FeNi2P2 (C2/m), no spin by r2SCAN => formation enthalpy -0.1 eV atom⁻¹
CrGeO4 (I41/a, #88) by r²SCAN+U => formation enthalpy -2.0 eV atom⁻¹
BaCdSe2 (I4/mcm, #140) by r²SCANh => formation enthalpy -1.6 eV atom⁻¹
BeSiF6 (Imm2, #44) by r2SCAN => formation enthalpy -3.3 eV atom⁻¹
Tl4BaI6 (C2/m, #12) by r²SCAN+rVV10 => formation enthalpy -1.0 eV atom⁻¹
Zn5Sb2Br4 (C2) by r²SCAN+rVV10 => formation enthalpy -0.5 eV atom⁻¹
Na8Cd3S7 (Imm2) by r2SCAN => formation enthalpy -1.1 eV atom⁻¹
boron thiophosphate (BPS4) (I-4, #82) by PBEsol => formation enthalpy -0.3 eV atom⁻¹
NaOsO3 (Pm-3m) by r2SCAN => formation enthalpy -1.4 eV atom⁻¹
Au2CuPdIn3Sn (Pmm2, #25), 3 + 3 superlattice by r²SCAN+SOC (remark: doubtful: it includes the strain energy of another functional's geometry) => formation enthalpy -0.2 eV atom⁻¹
InGaSb2 (C222, #21) by PBEsol => formation enthalpy 0.0 eV atom⁻¹
KYTe2 (R-3m, #166) by r²SCAN+rVV10 => formation enthalpy -1.7 eV atom⁻¹
TiAgCu2 (I-4m2, #119) by PET-OMat-S (machine-learned potential) => formation enthalpy 0.0 eV atom⁻¹
NaCrF3 perovskite (P-1) by r²SCAN+rVV10 => formation enthalpy -2.8 eV atom⁻¹
potassium ferrite (KFeO2) (P41212, #92) by r²SCAN+U => formation enthalpy -1.8 eV atom⁻¹ [expt.: KFeO2 (Pbca): formation enthalpy -1.79 eV/atom (298 K, thermochemical tables)]
InVO3 (Cc, #9) by r²SCAN+U => formation enthalpy -2.2 eV atom⁻¹
LiRhAl2 (Fm-3m, #225) by r2SCAN => formation enthalpy -0.7 eV atom⁻¹
K2Ge (I4/mcm, #140), no spin by r2SCAN => formation enthalpy 0.1 eV atom⁻¹
Al4SbAs3 (P-43m) by revPBE+D3(BJ) (remark: doubtful: it includes the strain energy of another functional's geometry) => formation enthalpy -0.3 eV atom⁻¹
PtCu (P-6m2, #187) by PBEsol => formation enthalpy -0.1 eV atom⁻¹
TbFeP2 (P4/nmm, #129) by PBE => formation enthalpy -1.0 eV atom⁻¹
Pd(CN)2 (Cmmm, #65) by HSEsol => formation enthalpy 0.4 eV atom⁻¹ [expt.: Pd(CN)2 (phase not stated): formation enthalpy 52.1 kcal/mol (298 K)]
YScIn2N4 (R3m, #160) by PET-OMat-S (machine-learned potential) => formation enthalpy -0.8 eV atom⁻¹
Ba3CuO2F4 (P21/m) by r²SCAN+rVV10 => formation enthalpy -3.2 eV atom⁻¹